First-principles data

formula, space group, case, experimental value, theory, remark, result
amorphous Ag23Te57Se20, -, -, -, r²SCAN+rVV10, a learned potential made the glass, density ρ 6.437 g cm⁻³; modulus of elasticity 30.051 GPa; average coordination number 3.659; average bond length 2.810 Å; energy of formation from the elements 0.047 eV/atom
AlTcSi, I4mm, -, -, DFT-r2SCAN, -, density ρ 6.34 g cm⁻³; cohesive energy of the solid 5.51 eV/atom
MnGdCsO3, Cmcm, -, -, r²SCAN+U, elastically unstable, density ρ 5.60 g cm⁻³
non-crystalline Mo0.62B0.38, -, -, -, DFT-r2SCAN, a learned potential made the glass, density ρ 8.67 g cm⁻³
ScPd, Pm-3m, -, -, DFT-r2SCAN, -, density ρ 7.03 g cm⁻³; decomposition energy (negative if stable) -66 meV/atom; cohesive energy of the solid 4.97 eV/atom; total density of states (TDOS) at EF 0.60 per eV per atom
La2Zn2CdGa2, C2/m, -, -, DFT-r2SCAN, -, density ρ 6.965 g cm⁻³; avg. NN distance rNN 2.776 Å; cell length a 10.83 Å; b lattice parameter 4.547 Å; c-axis length 6.799 Å; β (conventional cell) 109.8 °
VZrO, P4/nmm, -, -, DFT-r2SCAN, -, density ρ 6.88 g cm⁻³; cohesive energy of the solid 6.28 eV/atom; total density of states (TDOS) at EF 0.484 per eV per atom
BeCu2GeSe4, I-42m, -, -, DFT-r2SCAN, -, density ρ 5.36 g cm⁻³; decomposition energy (negative if stable) 36 meV/atom; cohesive energy of the solid 3.63 eV/atom
MgIn2Se4, I-4, -, -, DFT-r2SCAN, -, density ρ 4.69 g cm⁻³; decomposition energy (negative if stable) 6 meV/atom; cohesive energy of the solid 3.30 eV/atom
TiFe2Si, Fm-3m, -, "TiFe2Si (Fm-3m): a = 5.72 Å (film, X-ray diffraction)", DFT-HSE06, -, density ρ 7.019 g cm⁻³; avg. NN distance rNN 2.434 Å; cell length a 5.621 Å; average nearest-neighbor distance around Si (CN = 8) 2.434 Å
PbLiKS2, C2/m, -, -, r²SCAN+rVV10, elastically unstable, density ρ 4.05 g cm⁻³
MnScB4, Cmmm, -, -, DFT-r2SCAN, -, density ρ 4.51 g cm⁻³; decomposition energy (negative if stable) -24 meV/atom; cohesive energy of the solid 6.02 eV/atom; total density of states (TDOS) at EF 0.25 per eV per atom
Co8MgSc3, R3m, -, -, DFT-r2SCAN, -, density ρ 6.42 g cm⁻³
InTi3C2, P6_3/mmc, -, -, DFT-r2SCAN, -, density ρ 5.84 g cm⁻³; decomposition energy (negative if stable) -16 meV/atom; cohesive energy of the solid 6.16 eV/atom; total density of states (TDOS) at EF 0.28 per eV per atom
ScSbN, I4/mmm, -, -, r²SCAN+rVV10, -, density ρ 5.51 g cm⁻³; decomposition energy (negative if stable) 296 meV/atom; cohesive energy of the solid 5.14 eV/atom; total density of states (TDOS) at EF 0.22 per eV per atom
Au2LaSi2, I4/mmm, -, -, DFT-r2SCAN, -, density ρ 9.99 g cm⁻³; decomposition energy (negative if stable) -34 meV/atom; cohesive energy of the solid 4.70 eV/atom; total density of states (TDOS) at EF 0.26 per eV per atom
WTi3N6, P2/m, -, -, DFT-r2SCAN, -, density ρ 5.83 g cm⁻³; cohesive energy of the solid 6.33 eV/atom; total density of states (TDOS) at EF 0.25 per eV per atom
In3AlN2PAs, Cm, -, -, DFT-r2SCAN, -, density ρ 5.380 g cm⁻³; avg. NN distance rNN 2.164 Å; cell length a 12.68 Å; b lattice parameter 3.772 Å; c-axis length 6.623 Å; β (conventional cell) 99.98 °
BiAsO3, Pnma, -, -, r²SCAN+rVV10, -, density ρ 7.14 g cm⁻³; cohesive energy of the solid 4.13 eV/atom
Cu3Au-type Ni3Pt, -, -1.5% uniaxial strain parallel to [110], -, DFT-PBEsol, -, density ρ 13.30 g cm⁻³; avg. NN distance rNN 2.507 Å; shortest Ni–neighbor distance in the first coordination shell 2.507 Å; longest center-to-vertex distance in the Ni coordination polyhedron 2.547 Å; average strain perpendicular to the loading direction 0.440 %
cubic Sc2O3, Ia-3, -, "density = 3.864 g/cm³ (powder, given as specific gravity), cohesive energy = 7.07 eV per atom (heats of formation)", DFT-r2SCAN, -, density ρ 3.86 g cm⁻³; decomposition energy (negative if stable) -895 meV/atom; cohesive energy of the solid 7.16 eV/atom
amorphous Ta52Ga35Nb13 oxide, -, -, -, r²SCAN+rVV10, a learned potential made the glass, density ρ 6.29 g cm⁻³
amorphous Hf65Zr19Y11Ti5 oxide, -, -, -, r²SCAN+rVV10, a learned potential made the glass, density ρ 8.035 g cm⁻³; modulus of elasticity 141.213 GPa; average coordination number of the cations 6.498; average bond length 2.132 Å; energy of formation from the elements -3.711 eV/atom
AlGaZn2Ir4, P4/mmm, -, -, DFT-PBEsol, -, density ρ 15.41 g cm⁻³; decomposition energy (negative if stable) 6 meV/atom; total density of states (TDOS) at EF 0.22 per eV per atom